{"formula": "BaCuN", "sg": "P-1", "xc": "r2SCAN meta-GGA", "a [Å]": 5.577, "b lattice parameter [Å]": 7.717, "c [Å]": 9.494}
{"formula": "lead zirconate (PbZrO3)", "sg": "P2_1/m", "case": "pressurized to 8 GPa", "xc": "r2SCAN meta-GGA", "a [Å]": 5.503, "b lattice parameter [Å]": 3.410, "c [Å]": 7.016, "mass per unit volume [g cm⁻³]": 8.786, "average nearest-neighbor distance [Å]": 2.120, "shortest bond length from Zr to its first coordination sphere [Å]": 2.064, "measured": "PbZrO3 (Pbam) at ambient pressure: density 8.3 g/cm³"}
{"formula": "GaIn5AsPSb4", "sg": "Cm", "case": "uniaxially strained by +1% along [100]", "xc": "r2SCAN meta-GGA", "a [Å]": 19.56, "b lattice parameter [Å]": 4.441, "c [Å]": 8.911, "mass per unit volume [g cm⁻³]": 5.453, "average nearest-neighbor distance [Å]": 2.649, "shortest bond length from Sb to its first coordination sphere [Å]": 2.657}
{"formula": "iron telluride (FeTe)", "sg": "P6_3/mmc", "xc": "r2SCAN meta-GGA", "a [Å]": 4.259, "c [Å]": 5.097, "mass per unit volume [g cm⁻³]": 7.608, "average nearest-neighbor distance [Å]": 2.659, "average distance from Fe to its 8 nearest neighbors [Å]": 2.714, "measured": "a = 3.8, c = 5.65 Å (NiAs type); FeTe (tetragonal, P4/nmm): density 6.8 g/cm³ (298 K)"}
{"formula": "Cu3AgNi", "sg": "Imm2", "case": "biaxially strained by -1.5% in the (001) plane", "xc": "r2SCAN meta-GGA", "a [Å]": 2.663, "b lattice parameter [Å]": 3.251, "c [Å]": 14.25, "mass per unit volume [g cm⁻³]": 9.617, "average nearest-neighbor distance [Å]": 2.495, "shortest bond length from Ag to its first coordination sphere [Å]": 2.663}
{"formula": "ZnAuYLa", "sg": "F-43m", "case": "copper incorporated on the gold sublattice, 1 out of 8", "xc": "r2SCAN meta-GGA", "a [Å]": 7.348, "avg. dopant–NN distance (8 neighbors) [Å]": 3.148, "atomic volume change ΔΩ/Ω_0 [%]": -0.631}
{"formula": "FeB-type manganese monoboride", "sg": "Pnma", "case": "biaxially strained by +1.5% in the (010) plane", "xc": "r2SCAN meta-GGA", "a [Å]": 5.570, "b lattice parameter [Å]": 2.933, "c [Å]": 4.171, "mass per unit volume [g cm⁻³]": 6.411, "average nearest-neighbor distance [Å]": 1.981, "shortest bond length from B to its first coordination sphere [Å]": 1.795, "measured": "MnB (Pnma): a = 5.58, b = 2.98, c = 4.15 Å (room-temperature XRD, on the paper's own axes); unstrained MnB (Pnma): density 6.2 g/cm³ (288 K)"}
{"formula": "CuNi2Co", "sg": "P4/mmm", "case": "manganese incorporated on the copper sublattice, 1 out of 8", "xc": "DFT (PBEsol)", "a [Å]": 2.469, "c [Å]": 6.978, "avg. dopant–NN distance (12 neighbors) [Å]": 2.494, "atomic volume change ΔΩ/Ω_0 [%]": 0.357}
{"formula": "MoWS2Te2", "sg": "Pm", "case": "phosphorus incorporated on the tellurium sublattice (site 2 of 4), 1 out of 8", "xc": "r2SCAN+rVV10", "a [Å]": 5.766, "b lattice parameter [Å]": 3.332, "c [Å]": 13.40, "avg. dopant–NN distance (3 neighbors) [Å]": 2.421, "atomic volume change ΔΩ/Ω_0 [%]": -2.663}
{"formula": "fluorite-type Ga2Au", "xc": "AM05", "a [Å]": 6.077, "measured": "a = 6.075 Å (fluorite type)"}
{"formula": "α-molybdenum trioxide", "xc": "PBE+U", "remark": "it relaxed far from the starting structure", "a [Å]": 16.737, "b lattice parameter [Å]": 3.692, "c [Å]": 3.928, "measured": "a = 13.856, b = 3.698, c = 3.962 Å (diffraction, on the paper's own axes)"}
{"formula": "Al2Ir3Mn", "sg": "P-3m1", "case": "pressurized to 15 GPa", "xc": "DFT (PBEsol)", "a [Å]": 4.160, "c [Å]": 5.097, "mass per unit volume [g cm⁻³]": 14.90, "average nearest-neighbor distance [Å]": 2.538, "shortest bond length from Mn to its first coordination sphere [Å]": 2.548, "maximum first-shell bond length around manganese [Å]": 2.554}